First-principles data

Compound & Space group & Case & Method & Remark & Result & measured \\
\hline
Al2 In1 N3 & Cmc2₁ & - & r2SCAN+rVV10 & - & volume 11.8 Å³ per atom & - \\
Mo1 O3 Sr1 & P4/mmm & - & r2SCAN+U & - & shear modulus 89.8 GPa; Young's modulus 232 GPa; Poisson ratio 0.29; density 5.96 g/cm³; hydrostatic bulk modulus 182 GPa; universal anisotropy index 0.60 & Mo1 O3 Sr1 (cubic perovskite, Pm-3m): shear modulus 70 GPa; Mo1 O3 Sr1 (perovskite, Pm-3m): density 6.12 g/cm³ (from unit-cell volume) \\
Mg15 Ni1 O16 & R3̄m & - & r2SCAN+U & - & volume 9.3 Å³ per atom & - \\
Ag2Au9Al4 & P-3m1 & - & r²SCAN & - & states at the Fermi level 0.26 per eV per atom & - \\
Cr2 Pd8 V1 & C2/m & - & r²SCAN & - & net magnetic moment 0.00 μB per atom & - \\
InTe & R3m & holes & HSE06+SOC & - & Seebeck coefficient at 900 K (doping 1e+18 per cm³) 478 μV/K; Seebeck coefficient at 900 K (doping 1e+19 per cm³) 310 μV/K; Seebeck coefficient at 900 K (doping 1e+20 per cm³) 140 μV/K & - \\
C₆H₈Cl₂CuN₂ & C2/m & - & r2SCAN+rVV10 & - & electron mass (along b) 10 m_e & - \\
As1 In1 Se1 Zn1 & R3m & holes & r2SCAN+SOC & The undoped crystal's own electrons and holes change the coefficient by 10 μV/K or more up to 10¹⁹ per cm³ at 900 K, and the second set's often at heavier doping and lower temperature too. Those values hang on the gap, and on giving electrons and holes the same relaxation time. r2SCAN usually makes a gap too narrow. HSE06 gives these bands a gap of 0.90 eV & Seebeck coefficient at 600 K (doping 1e+18 per cm³) 499 μV/K; Seebeck coefficient at 600 K (doping 1e+19 per cm³) 316 μV/K; Seebeck coefficient at 600 K (doping 1e+20 per cm³) 167 μV/K; Seebeck coefficient at 600 K (doping 1e+21 per cm³) 66 μV/K & - \\
CdZn7O8 & P3m1 & neutral O vacancy (site 5 of 8), 64-atom cell & HSE & - & calculated widest gap near the Fermi level 1.653 eV; calculated gap between filled and empty levels 1.653 eV & - \\
Nb₂Se₃(101̄)/CoSi₂(111) & - & - & r2SCAN+rVV10 & - & work of separation 0.718 J/m²; shortest distance across 2.36 Å; contact potential -0.364 eV & - \\
Fe1 Hf1 Mn1 N3 & C2/m & - & r²SCAN & - & formation energy -0.85 eV per atom & - \\
Ag2 Cl6 Pu1 & P2₁/c & - & r2SCAN+rVV10 & - & hole mass (at 7° from a) 2.0 m_e; hole mass (at 7° from the normal to the ab plane) 6.2 m_e; hole mass (along b) 6.7 m_e & - \\
ordered HgSe₀.₂₅S₀.₇₅ & Pmn2₁ & vacancy on the Se sublattice, under the most favorable growth conditions for the defect & r2SCAN+rVV10 with HSE06 band edges & further charges may be stable & formation energy with Fermi level at valence band top (charge +2) -0.24 eV; formation energy with Fermi level at valence band top (charge +1) 0.06 eV; formation energy with Fermi level at valence band top (charge 0) 0.36 eV & - \\
TaW3 & Fm-3m & - & r²SCAN & - & unscreened plasma energy of free electrons 7.05 eV; plasmonic quality −ε1/ε2 at 633 nm 0.22; sunlight absorbed by an opaque piece 37 %; daylight through a 10 nm film 22 %; mean interband ε2 from 800 to 2500 nm 33 & - \\
Na1 S2 Ti1 & P3̄m1 & - & r2SCAN+rVV10 & - & formation energy -1.65 eV per atom & - \\
D023 MnPd3 & I4/mmm & - & r²SCAN & - & log moment slope with log volume 0.21; hydrostatic bulk modulus 162 GPa & - \\
Ag1 O8 V3 & P3̄m1 & - & r2SCAN shifted to the HSE06 gap & - & calculated onset above band gap 0.15 eV; onset of direct absorption at 10 per μm 2.25 eV; direct absorption at 589 nm 1.4 per μm; efficiency of an ideal solar cell 0.5 μm thick by direct absorption 19.6 % & - \\
Ge1 Mn1 Rh1 Ti1 & F4̄3m & (001)-plane biaxial strain: +0.8% & r²SCAN & - & calculated band gap 0.34 eV & - \\
In2 La2 Pd15 & R3̄m & - & r²SCAN & - & formation energy -0.47 eV per atom & - \\
α-VIr & Cmmm & - & HSEsol & - & lattice constant a 5.675 Å; lattice constant b 6.682 Å; lattice constant c 2.800 Å & a = 5.791, b = 6.756, c = 2.796 Å (diffraction, on the paper's own axes) \\
Au6 Ca2 Ge3 & P6̄2m & - & r²SCAN & - & interband ε2 (0.5 eV) 49; interband ε2 (0.75 eV) 41; interband ε2 (1 eV) 46; interband ε2 (1.25 eV) 30; interband ε2 (1.5 eV) 22; interband ε2 (2 eV) 20 & - \\
C₁₄H₁₂N₄O₃S & P2₁ & - & r2SCAN+rVV10 & - & distance to the next valence band 0.00 eV & - \\
Ag1 Ga1 Se4 Zn2 & Pm & absolute temperature 300 K & r²SCAN & - & lattice thermal conductivity (a) 1.1 W/(m K); lattice thermal conductivity (b) 2.0 W/(m K); lattice thermal conductivity (c) 1.4 W/(m K) & - \\
Cu1 Ni3(201̄) surface & C2/m & outermost layer a half layer of Cu, subsurface Ni & r²SCAN & - & outer atoms move out from slab middle (Cu) -0.07 Å & - \\